Formula	Space group	Case	Functional	DMFT gap in the paramagnetic phase [eV]	DMFT mass enhancement	γ per formula unit (DMFT) [mJ/(mol K²)]	Largest long-lived local moment of the paramagnet along a single axis from dynamical mean-field theory [μB]	Largest DMFT instantaneous local moment m_inst along the spin quantisation axis [μB]	experiment
VO2(B)	C2/m	j: 0.3, double counting: fixed, kelvin: 600	PBEsol+DMFT at 600 K with J = 0.3 eV and a fixed double counting, paramagnetic	0.0	2.6	24.3	0.9	1.61	VO2 (C2/m): band gap = 0.6 eV (give or take 0.1, in a phase that strain holds, at an unstated temperature, by infrared spectroscopy and ellipsometry, on a twinned crystal)